DFT results

r²SCAN gives Fe6AlSn (space group P4/mmm) a magnetic moment on the aluminum atom of -0.13 Bohr magnetons and a magnetic moment on the tin atom of -0.08 Bohr magnetons. r2SCAN+rVV10 with HSE06 band edges gives a P dopant on a Se site in Cs1 Se3 Sn1 (space group #2) (2i site, fractional coordinates 0.19, 0.62, 0.61, growth regime where this defect forms most readily) a formation energy with the Fermi level at midgap of 1.47 eV. r²SCAN gives B6 Ir12 Sr1 (space group #166) a 400–700 nm absorption cross section per volume of a sphere in water in the small-particle limit of 12 μm²/μm³ and a 700–1350 nm absorption cross section per volume of a sphere in water in the small-particle limit of 4.2 μm²/μm³. HSE06+SOC predicts that InxAl1−xSb (x = 0.6875)/InxAl1−xSb (x = 0.8125), (001) orientation, at the in-plane lattice constant of In0.875Ga0.125Sb has a conduction band offset (In0.8125Al0.1875Sb relative to In0.6875Al0.3125Sb) of -0.125 eV, a valence band offset (In0.6875Al0.3125Sb relative to In0.8125Al0.1875Sb) of -0.0190 eV, a calculated bandgap of In0.6875Al0.3125Sb of 0.539 eV and a calculated bandgap of In0.8125Al0.1875Sb of 0.396 eV. r²SCAN predicts that ThWN3 (space group Pm-3m) has a magnetic moment per atom of 0.0 μB/atom. r²SCAN predicts that Ni4 Pd1 Sc5 (space group #123) has a K0 of 118 GPa. HSE gives Mo1 O3 Sr1 (space group #12) a calculated bandgap of 1.1 eV. r2SCAN with HSE06 band edges gives N on O's site in La2SiO5 (space group C2/c) (site 8f at 0.2 0.44 0.43, in the growth that favours it most) a formation energy with the Fermi level at midgap of 1.68 eV. rev-vdW-DF2 gives L12 Pt3In (space group Pm-3m) (+1.5% uniaxial strain along [111]) an average volume per atom of 16 A^3/atom. As measured, unstrained Pt3In (Pm-3m) has a volume of 15.86 Å³/atom (diffraction). r2SCAN+rVV10 predicts that glassy Al2O3–Lu2O3 (68 mol% Al2O3, 32 mol% Lu2O3) (remark: a learned potential made the glass) has a mass density of 5.56 g/cm3. EAM (force field) gives Cu1 Ni6 W1 (space group #123) a softest optical mode frequency at q = 0 (negative if unstable) of 128.9 cm⁻¹. r²SCAN gives Ba1 O6 Sn1 Te1 (space group #149) (at a temperature of 600 K) a median mean free path of heat-carrying phonons of 13 nm, a median heat-carrier speed of 2.5 km s⁻¹ and a median lifetime of heat-carrying phonons of 5.6 ps.